compound; space group; system; functional; remark; result; lab value
MnP-type FeAs; Pnma; -; PBEsol+DMFT at 600 K with a fixed double counting, paramagnetic; -; "paramagnet's gap by DMFT 0.0 eV; mass enhancement by DMFT 2.00; electronic heat capacity coefficient γ by DMFT, per formula unit 16.7 mJ/(mol K²); largest instantaneous local moment along one axis by DMFT 1.85 μB; paramagnet's largest lasting local moment along one axis by DMFT 0.71 μB"; band gap = 0 eV (metallic, no gap)
Au3PSe4; I-42m; -; vdW-DF3-opt1; without LO-TO splitting; highest zone-center phonon 309 cm⁻¹; -
Zn4(P2S6)3; C2/m; electrons; HSE06 + spin-orbit coupling; -; "Seebeck coefficient at 600 K (doping 1e+18 per cm³) -666 μV/K; Seebeck coefficient at 600 K (doping 1e+19 per cm³) -468 μV/K; Seebeck coefficient at 600 K (doping 1e+20 per cm³) -268 μV/K; Seebeck coefficient at 600 K (doping 1e+21 per cm³) -56 μV/K"; -
YMoGe; P4/nmm; -; rMS-RPBEl; -; formation energy -0.53 eV per atom; -